Computed values

[DFT (LDA)] magnesium metagermanate in Pbca, -1.5% biaxial strain in the (001) plane: calculated minimum vertical band gap = 3.128 eV; vs observed: unstrained MgGeO3 (Pbca): optical gap 5.68 eV (polycrystal, 295 K, diffuse reflectance)
[HSEsol] CaScPt2Al in I-4m2, (1 0 0)-oriented surface, 6.2 Å film: electronic density of states near the Fermi level (within about 0.2 eV) = 0.382 states/eV per atom
[r²SCAN+rVV10] RbTl2PbBr5 in Immm: m_e* = 0.35 m_e
[DFT (r2SCAN)] zeta-vanadium pentoxide in C2/m: elastic constant C44 = 41.1 GPa, elastic constant C55 = 30.8 GPa, elastic constant C66 = 40.4 GPa, elastic constant C15 = -1.4 GPa, elastic constant C25 = -20.7 GPa, elastic constant C35 = -23.6 GPa
[DFT-PBEsol] Ti2S in Pnnm, wavelength: 633, thickness: 10: b* component in CIE L*a*b* color space = 2, C* (CIE L*C*h) = 2, planar-surface α_s = 42 %, visible light transmission (VLT) at 10 nm film thickness = 21 %, photon-energy span of the hyperbolic band = 0.00 eV, reflectance difference between polarizations at 633 nm = 4 points
[hybrid DFT (HSE06)] Dy3GaTe2 in Immm (remark: 4f levels left out): calculated band-gap energy = 0.00 eV
[phonons at Γ and the response to a field (r²SCAN+rVV10)] B8 magnesium telluride: static relative permittivity supplied to AMSET = 17.6, effective polar-optical-phonon (POP) energy = 33 meV
[DFT-PBEsol] CaZn3SeTe3 in R3m, -1.6% biaxial strain in the (0001) plane: volume per atom = 28.9 Å³ per atom
[DFT (LDA)] AuCoTe2 in P63/mmc: calculated band-gap energy = 0.00 eV
[DFT (r2SCAN)] MgVO2 in R-3m: E(lowest collinear) − E(spin spiral) = 1.2 meV per magnetic atom, spin-spiral rotation angle per unit length = 404 ° per nm, spin-spiral period = 9 angstrom, deviation from collinearity of the nearest mutually rotated spins in the spin spiral = 60 deg
[DFT (r2SCAN)] Hf2BN in Cmcm: degree of elongation of the equilibrium particle shape = 1.01, Wulff shape flatness = 1.18, surface area fraction of the dominant form on the equilibrium crystal shape = 54 %, average surface energy of the equilibrium crystal shape = 2.04 J/m2, E_f of a 5 nm nanoparticle = -1.128 eV per atom, sphericity of the Wulff shape = 0.871
[r²SCAN with HSE06 band edges] indium gallium zinc oxide in R3m, interstitial fluorine atom (F_i) (remark: further charges may be stable): no. of unpaired e⁻ (charge 0) = 1, no. of unpaired e⁻ (charge -1) = 0.00